Computed values

La3MgH4 (space group #123) / r²SCAN, with independent particles / extinction coefficient κ of the film at a wavelength of 193 nm: 1.47 / real part of the film's complex refractive index at 193 nm: 1.28
HoAuO3 (space group #11) / DFT-r2SCAN / m*_DOS (electrons): 1.9 m₀ / N_c at 300 K: 6.3e+19 cm^-3 / gap to the next-higher conduction band: 1.38 eV / valence-band hole effective mass: 1.6 m₀ / effective hole mass for density of states calculations: 2.1 m₀ / effective valence band density of states (300 K): 7.5e+19 cm^-3
Ba2MgReO6 (space group Fm-3m) / DFT-r2SCAN / mean Bader basin volume V_Bader of Ba: 20.9 Å³ / mean Bader basin volume V_Bader of Mg: 4.7 Å³ / mean Bader basin volume V_Bader of Re: 9.2 Å³ / mean Bader basin volume V_Bader of O: 12.7 Å³
YNiSi3 (space group Cmmm) / vdW-DF3-opt2 / unit cell dimension a: 3.926 angstrom / length of lattice vector b: 20.947 angstrom / c lattice constant: 3.943 angstrom; vs experiment: a = 3.93, b = 21.021, c = 3.96 Å (single crystal, single-crystal X-ray diffraction, on the paper's own axes)
CoNi5 (space group #38) / DFT-r2SCAN / stiffness matrix element C44: 87.2 GPa / stiffness matrix element C55: 73.5 GPa / stiffness matrix element C66: 59.8 GPa
FrRb2PtO2 (space group #58) / r²SCAN+rVV10 / energy above the convex hull: 2 meV atom⁻¹ / mass density: 6.49 g/cm³ / E_form (SOC): -1.054 eV per atom
Co2IrGa3 (space group #123) / DFT-r2SCAN / maximum spin moment within an atomic sphere: 0.79 μ_B
La3Zn4Ga4 (space group Immm) / DFT-r2SCAN / electronic density of states at the Fermi level N(E_F): 0.52 per eV per atom
LiIn3GaP3TeS (space group #5) / r²SCAN+rVV10 / mass density: 4.50 g/cm³ / energy relative to competing phases: 31 meV atom⁻¹ / cohesive energy per atom: 3.47 eV per atom
Sr6PuO8 (space group #225) / r²SCAN+U / energy above the convex hull: 37 meV atom⁻¹ / mass density: 5.51 g/cm³
Ca2AgGa (space group #225) / DFT-r2SCAN / colour parameter L*: 70 / CIELAB red-green coordinate a*: 3 / b* (CIELAB color): -11 / C* (CIELAB color): 11
Rb2CaH4 (space group #139), p-type transport / HSE06 + SOC / maximum S²σ/τ at 300 K: 21 ×10¹⁰ W/(m K² s) / maximum S²σ/τ at 600 K: 31 ×10¹⁰ W/(m K² s) / maximum S²σ/τ at 900 K: 35 ×10¹⁰ W/(m K² s)
NdCd(111) deposited on SrMg2N2(0001) / r²SCAN+rVV10 with HSE06 band edges (remark: this method failed a lab check: a barrier's change between two metals on one substrate; 4f levels left out) / n-type SBH: 1.13 eV / p-type SBH: 1.82 eV
C13H13Br3O3 (space group #2) / r²SCAN+rVV10 / energy above the convex hull: 275 meV atom⁻¹ / cohesive energy per atom: 4.64 eV per atom / mass density: 2.19 g/cm³
Ca2SiB2O7 (space group #113), Ge_B defect / r²SCAN with HSE06 band edges / ZPL energy for hole capture by the -1 charge state: 4.09 eV / relaxation energy for hole capture in charge state -1: 1.87 eV / mean phonon energy ħω for hole capture at q = -1: 59 meV / lower bound on the HR factor for hole capture at charge -1: 31.6 / classical barrier ΔE_b for non-radiative hole capture in the -1 charge state: 0.66 eV / vertical emission energy for radiative hole capture by the -1 state: 2.22 eV
Cr3RhAs4 (space group P2/m) / DFT-r2SCAN / shear elastic modulus: 59.4 GPa / Young modulus: 152 GPa / Poisson's ratio ν: 0.28 / mass density: 6.98 g/cm³ / bulk modulus: 114 GPa / universal anisotropic index: 0.57
Hf4BN3 (space group #221) / DFT-r2SCAN / unscreened free-electron (Drude) plasma energy: 5.73 eV / lowest plasmon frequency: 18.94 eV / −ε_1/ε_2 at 633 nm: 0.27 / solar absorptance α_s (opaque): 39 % / visible light transmission (VLT) through a 10 nm film: 44 % / interband ε_2 averaged over 800–2500 nm: 26
Ta5As4 (space group #87) / r²SCAN+rVV10 / shear elastic modulus: 82 GPa / Young modulus: 206 GPa
Ba3NiRuSbO9 (space group #164) / r²SCAN+U shifted to the HSE06 gap / calculated energy difference ΔE (absorption onset minus band gap): 0.27 eV / photon energy at which the direct absorption coefficient reaches 10 μm⁻¹: 3.13 eV / direct absorption coefficient at 589 nm: 0.00 per μm / η_max of an ideal 0.5 μm thick solar cell (direct transitions only): 5.6 %
Zr3Zn5 (space group #63) / DFT-r2SCAN / worst-axis ρ_0λ: 20.3 ×10⁻¹⁶ Ω m²
LaPtAs (space group #187) / MACE-MPA-0 (machine-learned potential) / K_0: 98 GPa
NiP2S6 (space group #5) / r²SCAN+rVV10 / phonon free energy at 50 K: 51 meV atom⁻¹ / phonon free energy at 100 K: 49 meV atom⁻¹ / phonon free energy at 200 K: 37 meV atom⁻¹ / phonon free energy at 298 K: 16 meV atom⁻¹ / phonon free energy at 600 K: -88 meV atom⁻¹ / phonon free energy at 1000 K: -283 meV atom⁻¹
C4H14O6P2Sn (space group #14) / r²SCAN+rVV10 / linear pressure coefficient of E_g: 9.6 meV/GPa / calculated slope of E_g versus the natural logarithm of volume: -0.11 eV / calculated volume deformation potential of the minimum direct band gap: -0.74 eV / bulk modulus: 11.7 GPa
Cs3NpSb2Te6 (space group #12) / r²SCAN+rVV10 / net spin moment: 0.0 Bohr magnetons per atom
Hf2FeIn (space group #123), Co_Fe defect, with 12.5% cobalt / PBEsol+DMFT / max. long-lived d moment (PM state): 0.599 μ_B / largest equal-time local magnetic moment of any d shell: 1.708 μ_B
Li2CuPdO4 (space group #10) / DFT-r2SCAN / energy above the convex hull: 41 meV atom⁻¹ / cohesive energy per atom: 4.05 eV per atom / mass density: 5.44 g/cm³
Ge3Sb4 (space group R-3m) / rev-vdW-DF2 / mass density: 6.53 g/cm³ / energy relative to competing phases: 119 meV atom⁻¹ / DOS at E_F: 0.36 per eV per atom
Y2Fe6Co6P7 (space group #174) / DFT-r2SCAN (remark: metallic, and in good metals electrons carry most of the heat) / B/G ratio: 1.52 / P-wave velocity V_P: 6.63 km/s / shear wave velocity: 3.93 km/s / average sound velocity: 4.35 km/s / Debye temp.: 566 K / minimum lattice contribution to the thermal conductivity: 1.5 W m⁻¹ K⁻¹
Sr2V3O9 (space group #9) / r²SCAN+U and HSE06 (remark: signs depend on the cell's orientation) / piezoelectric constant d31: 0.5 pC/N / piezoelectric constant d32: 0.9 pC/N / piezoelectric constant d33: -5.5 pC/N / piezoelectric constant d35: -4.8 pC/N
SrMnPuO6 (space group P-31c) / r²SCAN+U / energy above the convex hull: 79 meV atom⁻¹ / mass density: 6.22 g/cm³
MgNi2In (space group P4/mmm) / DFT-r2SCAN / NN Mg–Ni separation: 2.66 angstrom / NN Ni–In separation: 2.66 angstrom
Sc3CoNi2 (space group P4/mmm) / DFT-r2SCAN / electronic density of states at the Fermi level N(E_F): 0.49 per eV per atom